Simulation summary

monoclinic Zr2CoIrSb2 (space group Pm) | DFT-r2SCAN | computed least direct gap with spin-orbit coupling 1.14 eV
RbGeIO6 (space group P312) | DFT-r2SCAN | electrons per atom (filled shells, Rb 4p) 6.0 | band centre from the valence band top (filled shells, Rb 4p) -7.43 eV | electrons per atom (filled shells, Ge 4s) 0.6 | band centre from the valence band top (filled shells, Ge 4s) -7.28 eV | electrons per atom (filled shells, Ge 4p) 1.0 | band centre from the valence band top (filled shells, Ge 4p) -4.11 eV
Nb2Mn3Ga (space group C2) | DFT-r2SCAN | elastic constant (C46) -3.7 GPa
trigonal Cu2ZrP2 (space group P-3m1), +1.5% uniaxial strain along [0001] | DFT-r2SCAN | density of states within about 0.2 eV of the Fermi level 0.132 states/eV per atom | energy relative to the unstrained cell 2.170 meV/atom | uniaxial stress, positive in tension 2.919 GPa
rhombohedral Hf4C3 (space group R-3m) | DFT-r2SCAN | shear modulus 94.8 GPa | Young's modulus 242 GPa | Poisson ratio 0.28 | density 12.5 g/cm³ | hydrostatic bulk modulus 182 GPa | universal anisotropy index 2.9
rhombohedral AlSiSe (space group R-3m) | r²SCAN with spin–orbit coupling | undoped conductivity over relaxation time (a, 900 K) 0.0013 ×10¹⁸ per Ω m s | undoped conductivity over relaxation time (c, 900 K) 0.0028 ×10¹⁸ per Ω m s
orthorhombic Tl2SrCuBr5 (space group Cmc21) | r²SCAN+rVV10 | computed band gap 2.41 eV
cubic Sc8Co7Rh (space group Pm-3m), (211) facet, no spin | DFT (LDA) | surface energy 2.21 J/m2
P4/mmm BaNb7O9(001) on P63mc BeO(10-10) | r²SCAN+rVV10 (remark: this method failed a lab check: work of separation) | work of separation 1.55 J/m²
FeSbS (space group P21/c), S vacancy | r²SCAN with HSE06 band edges | unpaired electrons (charge -1) 1
monoclinic MgZrAu4 (space group C2/m) | DFT-r2SCAN | volume 18.2 Å³/atom
cubic Ba2BiScO6 (space group Fm-3m) | GW (G0W0@r²SCAN) | computed band gap 3.83 eV
monoclinic ScHfCo (space group C2/m) | DFT-r2SCAN | formation energy -0.16 eV/atom
rhombohedral ZrTi3Sb4 (space group R3) | DFT-r2SCAN | elastic constant (C15) 0.0 GPa
monoclinic KAu(SeO4)2 (space group C2/m) | DFT-r2SCAN | r2SCAN gap without the coupling 1.87 eV
hexagonal MgYRh (space group P-62m), (10-10) facet, 18.8 Å film | optB88-vdW | work function 3.15 eV
rhombohedral FrBiBr6 (space group R-3) | rVV10 | volume 35.6 Å³/atom
triclinic Nb3Te5 (space group P1) | r²SCAN+rVV10 | net spin moment (with spin-orbit coupling) 0.27 μB per formula unit
Lu4Si3GeO14 (space group Pm) | DFT (LDA) | computed band gap 4.31 eV
C9H12BNO4 (space group P21) | r²SCAN+rVV10 | energy above hull 143 meV/atom | cohesive energy 4.95 eV/atom | density 1.59 g/cm³
alpha-strontium metasilicate (space group C2/c) | r²SCAN+rVV10 | bulk modulus 83 GPa [experiment: SrSiO3 (Pm-3m): bulk modulus 211 GPa (diamond-anvil cell P-V data)]
BaO (100) [Fm-3m] on As2Te3 (001) [C2/m], fit 2 | r²SCAN+rVV10 with HSE06 band edges | valence offset (film less substrate) -1.03 eV | conduction offset (film less substrate) 1.53 eV
trigonal Ge3Si2C (space group P3m1), +0.5% biaxial strain in the (10-10) plane | GFN1-xTB (tight binding) | density of states within about 0.2 eV of the Fermi level 0.132 states/eV per atom | energy relative to the unstrained cell 0.266 meV/atom | mean in-plane stress, positive in tension 0.463 GPa
ScZnIn2 (space group Cmcm) | DFT-r2SCAN | electrons per atom (filled shells, Sc 3d) 2.1 | band centre from the Fermi level (filled shells, Sc 3d) -1.74 eV | electrons per atom (filled shells, Zn 3d) 10 | band centre from the Fermi level (filled shells, Zn 3d) -7.56 eV | electrons per atom (filled shells, In 5s) 1.2 | band centre from the Fermi level (filled shells, In 5s) -5.86 eV
tetragonal BeZnSi2As4 (space group I-4), Be-on-Zn antisite (Be_Zn), in the growth that favours it most | r²SCAN with HSE06 band edges | formation energy with Fermi level at valence band top (charge 0) -0.01 eV
rhombohedral Bi5Ga3Cl12 (space group R-3c) | r²SCAN+rVV10 | electron mass (in the ab plane) 4.9 m_e | electron mass (along c) 4.8 m_e
orthorhombic Cs5NbS4Br2 (space group Amm2) | r²SCAN+rVV10 | formation energy -1.62 eV/atom
MnFe2Ti3(PO4)6 (space group P1) | r²SCAN+U | log moment slope with log volume -0.01 | hydrostatic bulk modulus 126 GPa
monoclinic CaNbWO6 (space group Pc) | r²SCAN+U | bulk over shear modulus 2.31 | longitudinal sound speed 6.46 km/s | transverse sound speed 3.39 km/s | mean sound speed 3.79 km/s | Debye temperature 485 K | minimum lattice thermal conductivity 1.4 W/(m K)
PdP2O6 (010) [Pmna] on a MgO (100) [Fm-3m] substrate | r²SCAN+rVV10 | shortest distance across 2.11 Å
C4H4Li2O6 (space group Cc) | r²SCAN+rVV10 and r²SCAN | elastic constant (C44) 9.8 GPa | elastic constant (C55) 15.7 GPa | elastic constant (C66) 23.3 GPa | elastic constant (C15) 3.1 GPa | elastic constant (C25) -5.3 GPa | elastic constant (C35) 3.8 GPa
rhombohedral CrGa2AlO6 (space group R3), Pt dopant on a Cr site (Pt_Cr), 1 in 4 | r²SCAN-L (remark: doubtful: it includes the strain energy of another functional's geometry) | substitution energy 6.15 eV